First-principles data

r²SCAN + spin-orbit coupling run on InSbTe3 in #11 (remark: The undoped crystal's own electrons and holes change the coefficient by 10 μV/K or more up to 10²⁰ per cm³ at 300 K, up to 10²¹ at 600 K and up to 10²¹ at 900 K, and the second set's often at heavier doping and lower temperature too. Those values, of which some even have their sign reversed, hang on the overlap, and on giving electrons and holes the same relaxation time. r2SCAN can close a real gap. HSE06 gives these bands no gap) finished: electrical conductivity divided by relaxation time (undoped, third-best conducting axis, 300 K) = 6.5 ×10¹⁸ per Ω m s, electrical conductivity divided by relaxation time (undoped, third-best conducting axis, 600 K) = 11 ×10¹⁸ per Ω m s, electrical conductivity divided by relaxation time (undoped, third-best conducting axis, 900 K) = 18 ×10¹⁸ per Ω m s
r²SCAN+rVV10 run on La6AsTe3S2 in #12, (010) surface, top layer La2TeS, then La2AsTe finished: directionally averaged tensile surface stress = 1.0 N/m
r²SCAN + spin-orbit coupling run on β-HgS in F-43m, holes (remark: The undoped crystal's own electrons and holes change the coefficient by 10 μV/K or more up to 10¹⁹ per cm³ at 300 K, up to 10²⁰ at 600 K and up to 10²⁰ at 900 K, and the second set's often at heavier doping and lower temperature too. Those values, of which some even have their sign reversed, hang on the gap, and on giving electrons and holes the same relaxation time. r2SCAN usually makes a gap too narrow. HSE06 gives these bands a gap of 0.37 eV) finished: thermopower at 900 K for a doping level of 1e+18 cm⁻³ = -34 uV/K, thermopower at 900 K for a doping level of 1e+19 cm⁻³ = -2 uV/K, thermopower at 900 K for a doping level of 1e+20 cm⁻³ = 203 uV/K, thermopower at 900 K for a doping level of 1e+21 cm⁻³ = 136 uV/K
DFT-r2SCAN run on Y2ScZr in #38 finished: Vzz(Sc) = 0.54 ×10²¹ V/m², quadrupole asymmetry parameter for scandium = 0.74, magnitude of e²qQ/h at the Sc site = 2.87 MHz, highest NQR transition frequency for Sc = 0.579 MHz, Vzz(Zr) = -4.67 ×10²¹ V/m², quadrupole asymmetry parameter for zirconium = 0.55
hybrid HSE06, Reuss's bound at 300 K run on ilmenite-type ZnMnO3 finished: Reuss bulk modulus BR at 300 K (HSE06) = 174.2 GPa
DFT-r2SCAN run on Ba4SrPa3O12 in #229 finished: lightness in the CIE L*a*b* color space = 42, a* = 0.00, CIELAB b* = 0.00, CIELAB chroma C* = 0.00
DFT-HSE06 run on ScH2I3 in #194 finished: computed energy band gap = 2.01 eV
DFT-HSE06 run on IrNb4S8 in #194 finished: computed energy band gap = 0.00 eV
DFT-r2SCAN run on Hf2ZrS in #63 finished: R(450 nm) = 48 %, R(550 nm) = 55 %, R(633 nm) = 57 %, R(650 nm) = 58 %
DFT-r2SCAN run on La8Ge5Se in #82 finished: orbital-resolved DOS at EF for La 5d (eV⁻¹ per La atom) = 1.02, orbital-resolved DOS at EF for La 4f (eV⁻¹ per La atom) = 0.086, orbital-resolved DOS at EF for Ge 4s (eV⁻¹ per Ge atom) = 0.008, orbital-resolved DOS at EF for Ge 4p (eV⁻¹ per Ge atom) = 0.13, orbital-resolved DOS at EF for Se 4p (eV⁻¹ per Se atom) = 0.054
DFT-HSE06 run on Dy2B4O9 in P-1 (remark: 4f levels left out) finished: computed energy band gap = 7.52 eV
r²SCAN+rVV10 run on P21/m HfTe3(001) on Pm-3m YMg(100) finished: work of separation = 2.54 J/m², minimum distance across the interface d_min = 2.87 angstrom, work function difference (HfTe3 minus YMg) = 1.88 eV
DFT-r2SCAN run on Ca2MgBiSb in #36 finished: r²SCAN bandgap excluding SOC = 0.56 eV
DFT-r2SCAN run on Fe2Rh3Pt4 in #12 finished: Vzz(Fe) = -0.96 ×10²¹ V/m², quadrupole asymmetry parameter for iron = 0.59
DFT-r2SCAN run on arsenopyrite-type RhP2 in P21/c finished: single-crystal elastic constant C11 = 346 GPa, single-crystal elastic constant C12 = 78.4 GPa, single-crystal elastic constant C13 = 93.3 GPa, single-crystal elastic constant C22 = 434 GPa, single-crystal elastic constant C23 = 77.1 GPa, single-crystal elastic constant C33 = 365 GPa
r²SCAN+U run on Ni2SiO4 spinel finished: average linear thermal expansion coefficient at 100 K = 1.6 10⁻⁶/K, average linear thermal expansion coefficient at 200 K = 4.3 10⁻⁶/K, average linear thermal expansion coefficient at 300 K = 5.8 10⁻⁶/K, average linear thermal expansion coefficient at 400 K = 6.7 10⁻⁶/K, average linear thermal expansion coefficient at 500 K = 7.2 10⁻⁶/K, average linear thermal expansion coefficient at 700 K = 7.7 10⁻⁶/K [measured: linear thermal expansion coefficient 9.7 10⁻⁶/K (single crystal, 296 to 973 K, single-crystal X-ray diffraction)]
DFT-r2SCAN run on HfZr3Pd8 in Immm finished: volumetric mass density = 10.56 g/cm³, nearest-neighbor distance averaged over all atoms = 2.801 angstrom, unit-cell parameter a = 4.857 angstrom, cell length b = 8.694 angstrom, unit-cell edge length c = 9.709 angstrom, mean bond length at the Hf site for 10-fold coordination = 2.827 angstrom
DFT-r2SCAN run on Ba6Ga3O in P21 finished: orbital-resolved DOS at EF for Ba 5d (eV⁻¹ per Ba atom) = 0.28, orbital-resolved DOS at EF for Ga 4s (eV⁻¹ per Ga atom) = 0.010, orbital-resolved DOS at EF for Ga 4p (eV⁻¹ per Ga atom) = 0.32, orbital-resolved DOS at EF for O 2p (eV⁻¹ per O atom) = 0.025
DFT-r2SCAN run on NASICON-type RbZr2(AsO4)3 finished: single-crystal elastic constant C11 = 134 GPa, single-crystal elastic constant C12 = 70.2 GPa, single-crystal elastic constant C13 = 88.2 GPa, single-crystal elastic constant C33 = 157 GPa, single-crystal elastic constant C44 = 60.6 GPa, single-crystal elastic constant C14 = -13.4 GPa
DFT-r2SCAN run on PtAuSb in #12 finished: absorption cross section per particle volume (C_abs/V) for a small sphere immersed in water, 400 to 700 nm = 16 μm²/μm³, absorption cross section per particle volume (C_abs/V) for a small sphere immersed in water, 700 to 1350 nm = 3.5 μm²/μm³
r²SCAN+rVV10 run on Sb3SeCl7 in #8 finished: occupied Cl 3p band centre relative to the VBM = -2.53 eV
MACE-MPA-0 (machine-learned potential) run on RbMgN3O6 in R3 finished: ΔHf = -1.04 eV/atom
DFT-r2SCAN run on ScPdGa4 in #63 finished: Vzz(Sc) = 2.49 ×10²¹ V/m², quadrupole asymmetry parameter for scandium = 0.58, magnitude of e²qQ/h at the Sc site = 13.2 MHz, highest NQR transition frequency for Sc = 2.74 MHz, Vzz(Pd) = 3.02 ×10²¹ V/m², quadrupole asymmetry parameter for palladium = 0.48
r²SCAN+rVV10 with HSE06 band edges run on rhombohedral trifluoride-structured AlF3 (11−20)–Sc (0001) interface (remark: the interface didn't stay intact) finished: n-type Schottky barrier height = 2.80 eV